Simulation summary

PdPtTe3 (space group R-3m) was studied in r2SCAN, for the best-conducting or the mean polarisation, where its lowest plasmon energy for the most conductive or the average polarisation equals 18.84 eV. Within r²SCAN, YBr4O(ClO2) (space group Pc) is found to have a ΔEf of -0.90 eV per atom. Fe2O(AsO4) (space group Pnnm) was studied in r2SCAN+U, where its density ρ equals 4.13 g/cm3 and its ΔE vs. competing phases equals 43 meV per atom. Within r²SCAN, Li6CaCu (space group P4/mmm) is found to have a cell volume per atom of 21.0 Å³ per atom. UV2O6 (space group P-31m) was studied in r2SCAN+U, harmonic, where its centroid of the r2SCAN+U phonon DOS equals 330 cm^-1, its highest lattice vibrational frequency from r2SCAN with a Hubbard U correction equals 587 cm^-1 and its E_ZPE (r²SCAN+U) equals 61.4 meV per atom. K2NbO3(OH) (space group Pc) was studied in r²SCAN, where its density ρ equals 3.53 g/cm3 and its cohesive energy Ec equals 5.00 eV per atom. Within r²SCAN, LiMgAlF6 (space group P312) is found to have a density ρ of 3.06 g/cm3, a ΔE vs. competing phases of 51 meV per atom and a cohesive energy Ec of 5.02 eV per atom. Within r²SCAN, RbTl3Te4 (space group C2) is found to have a cell volume per atom of 36.1 Å³ per atom. LiGeBr3 (space group Pna2_1) was studied in r²SCAN, where its cell volume per atom equals 32.2 Å³ per atom. Cs3GaWO6 (space group P1) was studied in r2SCAN, of the electrons alone, at long wavelengths, where its refractive index n equals 1.601 and its n_max − n_min equals 0.034. ZrNi2Si2 (space group Fmmm) was studied in DFT-LDA, where its cell volume per atom equals 13.1 Å³ per atom. Experimentally, ZrNi2Si2 (I4/mmm) has a volume of 13.61 Å³/atom (diffraction). Within r²SCAN, LiAlH4 (space group I4_1/a) is found to have a magnetic moment of 0.00 Bohr magnetons per atom. HgWO4 (space group C2/c) was studied in r²SCAN, where its density ρ equals 9.07 g/cm3, its ΔE vs. competing phases equals -29 meV per atom and its cohesive energy Ec equals 5.00 eV per atom. In experiments on it, the density is 9.212 g/cm³ (monoclinic). Within r²SCAN, Gd4GeO4 (space group I4/m) is found to have a magnetic moment of 0.00 Bohr magnetons per atom. Within r²SCAN, LiHfOs2H6 (space group Fm-3m) is found to have a cell volume per atom of 8.5 Å³ per atom. Within r2SCAN+U, Mn2CrO6 (space group P2_1/c) is found to have a density ρ of 5.10 g/cm3 and a ΔE vs. competing phases of 15 meV per atom. NiTiN (space group P4/nmm) was studied in r²SCAN, where its density ρ equals 6.60 g/cm3, its ΔE vs. competing phases equals 122 meV per atom, its cohesive energy Ec equals 5.88 eV per atom and its DOS at EF equals 0.60 per eV per atom. Within r²SCAN, Sr3YS4 (space group R-3m) is found to have a magnetic moment of 0.00 Bohr magnetons per atom. Within r2SCAN+rVV10, BaSnS3 (space group Pnma) is found to have a ΔEf of -1.37 eV per atom. Within r2SCAN+D4, AlMoO4 (space group C2/m) is found to have a static dielectric constant ε0 of 31.6. InAlP2 (space group P-4m2) was studied in GGA-PBEsol, where its cell volume per atom equals 22.8 Å³ per atom. MgIr2Sn (space group Fm-3m) was studied in r²SCAN, where its cell volume per atom equals 15.7 Å³ per atom. Within a test of r2SCAN+U's magnetic order (no splitting calculated), CoVO(PO4) (space group C2/c) is found to have a HSE06 mean altermagnetic band splitting of 0.000 eV. MgLaLuO4 (space group I4mm) (under 9 GPa pressure) was studied in r²SCAN, where its calculated band gap Eg equals 3.31 eV. gamma-TiAl (space group P4/mmm) was studied in EAM (force field), where its cell volume per atom equals 16.7 Å³ per atom. Within HSE, Sb(AsF6)F2 (space group P1) is found to have a calculated direct gap Eg^dir of 6.37 eV. ScNbRu2 (space group Fm-3m) was studied in GGA-PBE, where its cell volume per atom equals 16.1 Å³ per atom. NaPt2BeAs (space group I4/mmm) was studied in r2SCAN+rVV10, where its density ρ equals 10.41 g/cm3, its cohesive energy Ec equals 4.64 eV per atom and its DOS at EF equals 0.40 per eV per atom. Within r²SCAN, Ga2HfTe4 (space group P6_3/mmc) is found to have a ΔEf of -0.67 eV per atom. Within r2SCAN+rVV10, TlZnMoO4(OH) (space group Pnma) (non-spin-polarized) is found to have a ΔEf of -1.70 eV per atom. TlSr2MnO5 (space group P4/mmm) was studied in r2SCAN+U, where its ΔEf equals -2.28 eV per atom. LuIr3B2 (space group P6/mmm) was studied in r²SCAN, where its density ρ equals 16.25 g/cm3, its cohesive energy Ec equals 7.08 eV per atom and its DOS at EF equals 0.30 per eV per atom.